First-principles data

SCAN+rVV10 predicts that GaPd2La [No. 166] has a formation energy of -0.90 eV/atom.

PBE gives Pb2Pd [No. 140] a formation energy of -0.20 eV/atom.

Experimentally, Cu3BiS3 (P212121) has a formation enthalpy of -209.9 kJ/mol (powder, 298 K, EMF with solid electrolyte). revPBE predicts that wittichenite Cu3BiS3 has a formation energy of -0.18 eV/atom.

PBEsol predicts that Au4AgSc5 [No. 123] has a formation energy of -0.72 eV/atom.

r2SCAN+rVV10 gives Cs2Po2Se3 [C2/m] a formation energy of -0.73 eV/atom.

In the lab, GaTiCo2 (Fm-3m) shows a formation enthalpy of -216.8 kJ/mol (powder, 298 K, high-temperature direct synthesis calorimetry). r²SCAN predicts that GaTiCo2 [No. 225] has a formation energy of -0.51 eV/atom.

r2SCAN+U+rVV10 predicts that FeCdTl2Cl6 [No. 99] has a formation energy of -1.23 eV/atom.

r²SCAN predicts that LaMg2InSn [Cmcm] has a formation energy of -0.43 eV/atom.

r2SCAN+rVV10 gives AgHBr [No. 69] a formation energy of -0.23 eV/atom.

PET-OMat-S (machine-learned potential) predicts that InNb4GeN2 [No. 187] has a formation energy of -0.63 eV/atom.

HSE06 predicts that BiO4I [No. 29] has a formation energy of -0.65 eV/atom.

r²SCAN gives Sn3AuSr3 [No. 12] a formation energy of -0.79 eV/atom.

r2SCAN+rVV10 predicts that MgCe2Cs2Se6 [No. 12] has a formation energy of -1.70 eV/atom.

r²SCAN predicts that Na8BaSr3 [P3m1] has a formation energy of -0.01 eV/atom.

PET-MAD-S 1.6 (machine-learned potential) gives GaInSbAs [No. 9] a formation energy of -0.30 eV/atom.

r2SCAN+rVV10 predicts that Tl2Nb5Te2 [No. 139] has a formation energy of -0.18 eV/atom.